First-principles data

Within PBEsol, harmonic, half-Heusler PbAuEr is found to have a highest phonon frequency calculated with PBEsol of 139 cm^-1, a largest imaginary phonon frequency from PBEsol (shown as negative, 0 if none) of 0 cm^-1, a lowest non-acoustic phonon frequency at Γ using the PBEsol functional (negative values denote imaginary modes) of 111 cm^-1, an average Au vibrational frequency (PBEsol) of 95 cm^-1, a one-dimensional root mean square displacement of gold atoms at 298 K (PBEsol) of 0.088 Å and a one-dimensional root mean square displacement of gold atoms at 0 K (PBEsol) of 0.033 Å.
As measured, SnTe (Fm-3m) has a formation enthalpy of -61.2 kJ/mol (NaCl structure (B1), 298 K). rocksalt SnTe was studied in the RPA on formation and cohesion (on PBEsol's orbitals) (remark: from white Sn), where its RPA-calculated E_form equals -0.31 eV atom⁻¹.
Within r2SCAN meta-GGA, Pt2Ni3Th [R3m] is found to have a magnetic moment of 0.24 Bohr magnetons per atom.
BeMnF4 [I41/amd] (u: 7.3, double counting: following, kelvin: 600) was studied in PBEsol+DMFT at 600 K with U = 7.3 eV, paramagnetic, where its paramagnetic DMFT band gap equals 7.9 eV, its maximum persistent local magnetic moment along one axis in the paramagnetic state (DMFT) equals 4.9 μ_B and its largest equal-time local moment along one axis in DMFT equals 4.94 μ_B.
Within RPBE+D3, cubic perovskite SrCsF3 (remark: doubtful) is found to have a hole eff. mass (directional harmonic avg.) of 1.632 mₑ.
fluorite-type CoSi2 [Fm-3m] (uniaxial [001] strain of +1.5%) was studied in DFT (PBEsol) (remark: without LO-TO splitting), where its highest Γ-point phonon frequency equals 345 cm^-1.
Within r2SCAN meta-GGA, TlSbF6 [R-3] is found to have a volumetric mass density of 5.66 g/cm^3, a signed distance to the hull of all other phases (positive above) of -169 meV atom⁻¹ and a cohesive energy of 3.71 eV atom⁻¹.
Within r2SCAN+rVV10, Cs3As [P63/m] is found to have a magnetic moment of 0.00 Bohr magnetons per atom.
Within r2SCAN meta-GGA, Al2Co2Ba2F3 [P4/nmm] is found to have a volumetric mass density of 5.05 g/cm^3, a signed distance to the hull of all other phases (positive above) of 201 meV atom⁻¹, a cohesive energy of 4.72 eV atom⁻¹ and a total density of states (TDOS) at EF of 0.21 per eV per atom.
In the lab, BAs (F-43m) shows a volume of 13.63 Å³/atom (diffraction). Within DFT (PBEsol), cubic BAs [F-43m] is found to have a volume per atom of 13.6 Å3/atom.
C15 Ru2La [Fd-3m] was studied in r2SCAN meta-GGA, where its volumetric mass density equals 10.01 g/cm^3, its signed distance to the hull of all other phases (positive above) equals 61 meV atom⁻¹, its cohesive energy equals 5.61 eV atom⁻¹ and its total density of states (TDOS) at EF equals 0.95 per eV per atom.
SnZr7 [P4/mmm] was studied in DFT (PBEsol), where its e-ph-limited resistivity at 300 K, minimised over current direction equals 81.11 uOhm cm, its resistivity anisotropy ρ_max/ρ_min equals 1.57, its phonon-limited electrical resistivity at 77 K from the Ziman formula equals 18.32 uOhm cm, its phonon-limited TCR at 300 K equals 0.35 % per K, its Drude relaxation time at 300 K equals 5.1 fs and its DFT-PBEsol intraband plasma frequency equals 3.22 eV.